Calculated properties

ScFe4Si2(100) surface (Pnnm, No. 58), a half-occupied layer of Sc termination above Fe / r²SCAN / outward displacement of the outermost Sc atoms relative to the slab centre -0.28 Å
Zr3TiN4 (I4/mmm, No. 139) / anisotropic Eliashberg theory in PBEsol / anisotropic Eliashberg T_c 12.4 K
Sb2O2(SO4) (P21212, No. 18) / r²SCAN with spin–orbit coupling / spin-orbit-induced spin splitting in the valence band 19 meV / spin splitting of the conduction band 130 meV
ZrSiSe(001) [P4/nmm]/AgYTe2(001) [P-421m] stack / r²SCAN+rVV10 / shortest interatomic distance across the interface 3.12 Å / interface dipole barrier 0.0812 eV
MnP4O12 (Pbcn, No. 60) / r²SCAN+U / distance to the convex hull 32 meV per atom / density ρ 2.72 g/cc
chalcopyrite MgGeAs2, magnesium antisite on the germanium site / HSE06 (remark: further charges may be stable) / emission FWHM at room temperature for electron capture in charge state -1 0.22 eV
BiTh3Te2 (P4/mmm, No. 123), temperature: 1200 / PET-MAD, by classical dynamics / mean CLTE, 300 K to 1200 K (MD, universal potential) 15.6 ppm/°C
Rb2Tb2NpS6 (C2/m) / r²SCAN+rVV10 / total magnetic moment without the 4f contribution 0.00 μB per formula unit
MgYPtGe2 (I-4m2, No. 119) / PET-OMat-S (machine-learned potential) / Hill-averaged shear modulus G_H 41.79 GPa / Young's modulus (Voigt–Reuss–Hill average) 109.5 GPa / elastic modulus C11 144.6 GPa / elastic modulus C12 62.94 GPa / elastic modulus C13 74.05 GPa / elastic modulus C33 154.2 GPa
SiTe (Cmc21, No. 36) / r²SCAN+D4 / volume per atom 28.9 Å^3/atom
AgPd2Te3 (P-3m1, No. 164) / r²SCAN / average atomic basin volume of silver from Bader analysis 21.5 Å3 / average atomic basin volume of palladium from Bader analysis 19.2 Å3 / average atomic basin volume of tellurium from Bader analysis 28.6 Å3
AuGeAs (C2, No. 5) / r²SCAN / elastic modulus c46 -11.8 GPa
Sr2LaRh4Sn3 (P-4m2) / r²SCAN / Sr-4d N(E_F) per eV per Sr atom 0.35 / La-5d N(E_F) per eV per La atom 0.34 / La-4f N(E_F) per eV per La atom 0.054 / Rh-4d N(E_F) per eV per Rh atom 0.45 / Sn-5s N(E_F) per eV per Sn atom 0.020 / Sn-5p N(E_F) per eV per Sn atom 0.47
scheelite-type LuVO4 (I41/a, No. 88), vanadium-site germanium, substituted fraction x = 1/4 / BEEF-vdW / calculated largest energy gap near the Fermi level 2.477 eV / calculated energy gap between occupied and unoccupied states 0.000 eV [expt.: undoped LuVO4 (I41/amd): band gap = 3.8 eV (single crystal)]
SrCaMgSbAs (Cmc21, No. 36) / r²SCAN+rVV10 / heat of formation -1.20 eV per atom
Rb2SnCl6 (Fm-3m, No. 225) / GW (G₀W₀@r²SCAN) / calculated min. direct gap 5.37 eV / quasiparticle renormalization factor Z at the VBM 0.80 / quasiparticle weight at the conduction band minimum 0.84 / calculated band gap with SOC 5.35 eV / calculated lowest direct energy gap with spin–orbit effects 5.35 eV [expt.: optical gap = 4.42 eV (powder, diffuse reflectance)]
CdGaSbTe (R3m) / r²SCAN+rVV10 / ∂E_g/∂p 102 meV/GPa / calculated bandgap volume deformation potential α_V -4.90 eV / calculated direct band gap deformation potential ∂E_g,dir/∂ln V -4.90 eV / bulk modulus under hydrostatic loading 47.8 GPa
SrZn3 (Pmmn, No. 59) / r²SCAN / Im ε_inter at ħω = 0.5 eV 56 / Im ε_inter at ħω = 0.75 eV 43 / Im ε_inter at ħω = 1 eV 31 / Im ε_inter at ħω = 1.25 eV 19 / Im ε_inter at ħω = 1.5 eV 16 / Im ε_inter at ħω = 2 eV 11
RbNa4Br5 (C2/m, No. 12) / r²SCAN+rVV10 / calculated min. direct gap 4.79 eV
NbV3Se8 (P-6m2, No. 187) / r²SCAN+rVV10 / energy cost of the most favourable interchange of two atoms of different species -0.18 eV
β-Zn3(PO4)2 (P21/c, No. 14) / r²SCAN / distance to the convex hull 9 meV per atom / E_coh per atom 4.73 eV per atom / density ρ 4.23 g/cc [expt.: Zn3(PO4)2 (monoclinic): density = 4 g/cm³ (288 K)]
Fe7Co4Ga (P-1, No. 2) / r²SCAN / bulk modulus 183 GPa
amorphous B2O3 on InAs / r²SCAN with hybrid band edges (remark: a learned potential made the glass; this method failed its lab check) / conduction band offset (B2O3 relative to InAs) 5.715 eV / valence band offset (hole barrier) 4.433 eV
Co2Ni2Cu3 (Imm2, No. 44) / MACE-MPA-0 (machine-learned potential) / heat of formation 0.11 eV per atom